Simulation summary

compound & symmetry & system & functional & remark & result & lab value \\
\hline
niobium pentaiodide & P-1, triclinic & at a pressure of 6 GPa & r2SCAN+D3(BJ) & - & calculated direct band gap 0.417 eV & - \\
α-gallium(III) oxide & R-3c, rhombohedral & +1.5% shear, axes [0001] and [11-20] & DFT-HSE06 & - & calculated direct band gap 4.848 eV; energy difference ΔE with respect to the unstrained lattice 0.588 meV per atom; stress in shear 1.262 GPa & unstrained Ga2O3 (α (corundum), R-3c): smallest direct gap 5.3 eV \\
MgCd2Te3 & Cmc21 & -2.25% uniaxial strain along [001], other dimensions held & DSH & - & calculated direct band gap 2.668 eV & - \\
zinc-blende aluminium phosphide & - & - & DFT-HSE06 & - & calculated direct band gap 4.160 eV & smallest direct gap 3.63 eV (zincblende, 4 K, optical) \\
SrMg$_2$SbBi & P3m1, trigonal & cell parameters taken from BaMg$_2$SbBi & PBEsol+D3(BJ) & - & calculated direct band gap 0.889 eV & - \\
Bi$_2$Ca$_2$Sr$_2$S & I4/mmm, tetragonal & uniaxial strain ∥ [001]: -3% & evGW0@r2SCAN & - & calculated direct band gap 1.359 eV & - \\
Sn$_2$Sr$_2$SeS$_3$ & I4/mmm, tetragonal & - & DFT-HSE06 & - & calculated direct band gap 0.326 eV & - \\
Cs2AuH5 & I4mm & -3% biaxial strain in the (001) plane, other dimensions held & TASK & - & calculated direct band gap 2.477 eV & - \\
AgMgCsTe$_2$ & I-4m2, tetragonal & - & DFT-HSE06 & - & calculated direct band gap 2.479 eV & - \\
C2F6O3 & P-1 & at 4.5 GPa & HSE06+D3(BJ) & - & calculated direct band gap 7.912 eV & - \\
AlPtTa & F-43m, cubic & - & HSE12 & - & calculated direct band gap 1.430 eV; hole effective mass (harmonic mean over directions) 0.278 m0 & - \\
GaTlAg$_2$SSe$_3$ & P1, triclinic & - & r2SCANh & - & calculated direct band gap 0.822 eV & - \\
AlRbSe$_2$O$_8$ & P-3m1, trigonal & at a pressure of 8 GPa & TASK & - & calculated direct band gap 5.152 eV & - \\
magnesium metagermanate & P2$_1$/m, monoclinic & uniaxial strain ∥ [010]: +1.5% & SCAN0 & - & calculated direct band gap 6.264 eV & unstrained MgGeO3 (Pbca): optical gap 5.68 eV (polycrystal, 295 K, diffuse reflectance) \\
NbTlNa$_2$O$_4$ & I-42m, tetragonal & - & PBEsol0 & - & calculated direct band gap 5.404 eV & - \\
rhombohedral tungsten disulphide & - & - & DFT (LDA) & - & calculated direct band gap 1.847 eV & smallest direct gap 2.06 eV (3R, 77 K, A exciton transition energy, exciton binding not added) \\
hexagonal boron nitride & - & +1.5% shear, axes [0001] and [1-100] & MS2 & - & calculated direct band gap 5.083 eV & BN (hexagonal layered, P63/mmc): smallest direct gap 6.36 eV (film, 300 K, photocurrent excitation spectroscopy) \\
Rb$_3$TeH & Pm-3m, cubic & - & HSE12 & - & calculated direct band gap 3.719 eV & - \\
caesium hafnium iodide & Fm-3m, cubic & - & BLYP & - & calculated direct band gap 2.266 eV & - \\
C$_{18}$H$_{10}$Cl$_2$O$_2$S$_2$ & P-1, triclinic & uniaxial strain ∥ [100]: +1.5% & DD-PBE0 & - & calculated direct band gap 2.976 eV & unstrained C18H10Cl2O2S2 (P-1): optical gap 2.08 eV (295 K, optical spectroscopy) \\
cubic antiperovskite Ca$_3$GeO & Pm-3m, cubic & uniaxial strain ∥ [001]: +0.75% & SCAN0 & - & calculated direct band gap 1.330 eV; energy difference ΔE with respect to the unstrained lattice 0.413 meV per atom; uniaxial stress (tension positive) 0.886 GPa & unstrained Ca3GeO (Imma): band gap 0.8 eV (powder, diffuse reflectance) \\
In2O3 & R-3 & (11-20) surface, 11.1 Å film & DFT (LDA) & - & calculated direct band gap 0.989 eV & bulk In2O3 (cubic, Ia-3): band gap 2.8 eV (direct) \\
YbCl2 & P-3m1 & - & r2SCAN+D3(BJ) & doubtful: two programs disagree under rVV10 & calculated direct band gap 1.098 eV & - \\
LaKO$_2$ & P6$_3$/mmc, hexagonal & - & PBE0 & - & calculated direct band gap 6.035 eV; VRH shear modulus G 33.18 GPa; Hill Young's modulus E$_H$ 85.95 GPa; C$_{11}$ 166.0 GPa; C$_{12}$ 59.46 GPa; C$_{13}$ 25.66 GPa & - \\
SrSiO3 & Pm-3m & at 15 GPa & DD-r2SCANH & - & calculated direct band gap 7.941 eV & - \\
Sc$_2$SSe$_2$ & Immm, orthorhombic & at a pressure of 3 GPa & DFT-PBEsol & - & calculated direct band gap 0.877 eV & - \\
Ag4Si2TeSe5 & Cm & - & DFT-HSE06 & - & calculated direct band gap 0.830 eV & - \\
GaBN$_2$ & P-4m2, tetragonal & - & TASK & - & calculated direct band gap 4.530 eV & - \\
GaInB$_2$N$_4$ & Amm2, orthorhombic & uniaxial strain ∥ [010]: +2.4% & DFT (LDA) & - & calculated direct band gap 1.850 eV & - \\
BaSrIn4S4Se4 & C222 & at 4 GPa & GLLB-SC & - & calculated direct band gap 3.684 eV & - \\
delafossite silver aluminum oxide & R-3m, rhombohedral & uniaxial strain ∥ [11-20]: +0.75% & DFT-r2SCAN & - & calculated direct band gap 3.345 eV & - \\
LiLaTe2 & R-3m & - & rSCAN & - & calculated direct band gap 2.329 eV & - \\